DFT results

Y₂RuIr₃Si₄ in C222, no. 21 / vdW-DF-cx / average DOS within approximately ±0.4 eV of the Fermi level: 0.495 states/eV per atom
Mg₄Ag₆InHg in P2/m, no. 10, 1 + 1 superlattice / OFR2 / average DOS within approximately ±0.4 eV of the Fermi level: 0.246 states/eV per atom
SrPdAu₄ in P6̄m2, no. 187 / PBEsol (remark: doubtful) / average DOS within approximately ±0.4 eV of the Fermi level: 0.257 states/eV per atom
MnB₂ in P6₃/mmc, no. 194, on the lattice of WB2 / r2SCAN / average DOS within approximately ±0.4 eV of the Fermi level: 0.329 states/eV per atom / spin polarisation in the vicinity of the Fermi level: -22.76 % / maximum site-projected spin moment: 2.980 μ_B; vs measured: unstrained MnB2 (P6/mmm): ordered moment = 2.6 μB (powder, for Mn, neutron diffraction)
VSiC₂ in P3m1, no. 156 / LDA / average DOS within approximately ±0.4 eV of the Fermi level: 0.393 states/eV per atom
Sc₃Se in P1, no. 1, neutral Sc vacancy (13-fold site), 32-atom cell / HSE12 / average DOS within approximately ±0.4 eV of the Fermi level: 0.663 states/eV per atom
BaCaIrZn₆ in P3m1, no. 156 / PBEsol / average DOS within approximately ±0.4 eV of the Fermi level: 0.471 states/eV per atom
Mg₂Y₂Rh₄SnSi₃ in C2/m, no. 12, P-1 order with 46% unlike pairs / HSE06 / average DOS within approximately ±0.4 eV of the Fermi level: 0.349 states/eV per atom
Co₃NiP₄ in Pm, no. 6, Fe substitutional on Co (site 1 of 3), 1 in 12 / PBEsol / average DOS within approximately ±0.4 eV of the Fermi level: 0.519 states/eV per atom
Ta₆OsRu in P4/mmm, no. 123 / optB86b-vdW / average DOS within approximately ±0.4 eV of the Fermi level: 0.546 states/eV per atom / energy relative to the composition-weighted average of Ta₃Ru and Ta₃Os in their P4/mmm forms: -2.515 meV per atom
La₄FeRuRh₂Ge₈ in Cm, no. 8 / SCAN+rVV10 / average DOS within approximately ±0.4 eV of the Fermi level: 0.406 states/eV per atom
Cu3AsTe4 in Pmn21, +1.5% biaxial strain in the (001) plane / MS-PBEl / average DOS within approximately ±0.4 eV of the Fermi level: 0.434 states/eV per atom
La4Au2Ag3 in P-3m1, neutral Au-on-La antisite (7-fold site), 36-atom cell / r2SCAN / average DOS within approximately ±0.4 eV of the Fermi level: 0.706 states/eV per atom
NiPd₅In₂Sn₄ in Immm, no. 71 / r2SCAN / average DOS within approximately ±0.4 eV of the Fermi level: 0.339 states/eV per atom / highest zone-center phonon frequency of the computed cell: 233.9 cm^-1 / energy relative to the composition-weighted average of Ni₃InSn₂ and Pd₃InSn₂ in their P6/mmm forms: 11.87 meV per atom
NbS₂ in P6̄m2, no. 187 / vdW-DF / average DOS within approximately ±0.4 eV of the Fermi level: 0.721 states/eV per atom
In₇Sn₅ in Pmm2, no. 25, Al substitutional on Sn (next to 6 In and 6 Sn), 20% Al / LDA (remark: doubtful) / average DOS within approximately ±0.4 eV of the Fermi level: 0.461 states/eV per atom